Calculated properties

HSE06 predicts that Al3NP2 in P63mc, #186 (at p = 7.5 GPa) has a calculated smallest valence-to-conduction band gap at the same k-point of 0.959 eV.
HSE06 predicts that the (010) surface of Hg4MgTe5 in R3m, #160 (4.6 Å slab) has a calculated smallest valence-to-conduction band gap at the same k-point of 2.192 eV.
r²SCAN+rVV10 predicts that Sc4AlN5 in I4/m has a calculated smallest valence-to-conduction band gap at the same k-point of 1.528 eV.
HSE06+D3 predicts that a two-dimensional crystal of arsenic(III) oxide in C2, #5 (1L nanosheet) has a calculated smallest valence-to-conduction band gap at the same k-point of 5.558 eV. When bulk As2O3 (monoclinic, P21/c) is measured, the band gap is 4.0 eV.
SOGGA predicts that barium hexafluorotitanate in R-3m, #166 has a calculated smallest valence-to-conduction band gap at the same k-point of 4.577 eV.
N12-SX gives the (001) surface of lanthanum tantalate in I41/a, #88 (11.5 Å slab) a calculated smallest valence-to-conduction band gap at the same k-point of 6.093 eV.
HSE06 gives MgTe in P42/mnm (+1% uniaxial strain along [100], other dimensions held) a calculated smallest valence-to-conduction band gap at the same k-point of 3.248 eV, a median of the optical transition energies of 6.023 eV, an E_strain of 0.370 meV atom⁻¹ and a uniaxial tensile stress (negative in compression) of 0.372 GPa. In the lab, unstrained MgTe (F-43m) shows a band gap of 3.5 eV (quoted in the Experimental column of Table 1).
r²SCANh gives C2I4O2Pt2 in C2/c, #15 a calculated smallest valence-to-conduction band gap at the same k-point of 2.507 eV.
r²SCAN-L gives Mg2RuH6 in Fm-3m (at 3 GPa) a calculated smallest valence-to-conduction band gap at the same k-point of 3.304 eV.
r2SCAN gives SnHfBa3O7 in I4mm, #107 a calculated smallest valence-to-conduction band gap at the same k-point of 3.819 eV.
HSE06 gives K5AgAs2 in R-3m (on the lattice of Rb5AgAs2) a calculated smallest valence-to-conduction band gap at the same k-point of 0.924 eV.
sX-LDA gives HgZn2CdSeTe3 in Cm, #8 (ε_biax = -1% in the (001) plane) a calculated smallest valence-to-conduction band gap at the same k-point of 0.913 eV.
WC predicts that Zn2BaN2 in P-3m1, #164 has a calculated smallest valence-to-conduction band gap at the same k-point of 0.710 eV.
BEEF-vdW predicts that AsNO in I212121, #24 (keeping the PNO lattice) has a calculated smallest valence-to-conduction band gap at the same k-point of 2.981 eV.
RS-DDH gives ZnPbS2O8 in P-3, #147 a calculated smallest valence-to-conduction band gap at the same k-point of 7.724 eV.
EV93 gives B-tantala a calculated smallest valence-to-conduction band gap at the same k-point of 3.589 eV. When Ta2O5 (Amm2) is measured, the band gap is 4.0 eV (powder, diffuse reflectance).
HSE06 predicts that SrInClBr2 in P21/m (+2.4% biaxial strain in the (001) plane) has a calculated smallest valence-to-conduction band gap at the same k-point of 3.799 eV.
HSE06 predicts that Lu2O2Te in P-3m1, #164 (ε_biax = +0.5% in the (10-10) plane) has a calculated smallest valence-to-conduction band gap at the same k-point of 1.065 eV, an E_strain of 0.599 meV atom⁻¹ and an average in-plane stress (σxx + σyy)/2 (tensile > 0) of 1.060 GPa.
PBEsol+D3(BJ) predicts that γ-glycine (C2H5NO2) in P31 (at 1 GPa) has a calculated smallest valence-to-conduction band gap at the same k-point of 5.052 eV. As measured, C2H5NO2 (P31) at ambient pressure has an optical gap of 4.86 eV (UV-vis transmission).
r2SCAN predicts that the (100) surface of Ga2AlN2P in Imm2 (10.2 Å film) has a calculated smallest valence-to-conduction band gap at the same k-point of 2.214 eV.
HISS gives the (010) surface of Cs2SrSn2Se4 in C2/m (4.2 Å film) (remark: doubtful: the cells may differ in a second way, such as a distortion that only some of them made, so their differences needn't come from the stated change) a calculated smallest valence-to-conduction band gap at the same k-point of 1.911 eV.
HSE06 predicts that stannite Cu2CdGeSe4 in I-42m (+2% biaxial strain in the (001) plane) has a calculated smallest valence-to-conduction band gap at the same k-point of 0.712 eV. Measurements on unstrained Cu2CdGeSe4 (tetragonal stannite, I-42m) find a band gap of 1.2 eV (single crystal, 300 K, optical absorption).
LDA+U+SOC predicts that Na2Ba2UO2S4 in P-1 has a calculated smallest valence-to-conduction band gap at the same k-point of 1.499 eV.
HSE06 predicts that Mg3HgSe2Te2 in R3m, #160 has a calculated smallest valence-to-conduction band gap at the same k-point of 1.364 eV.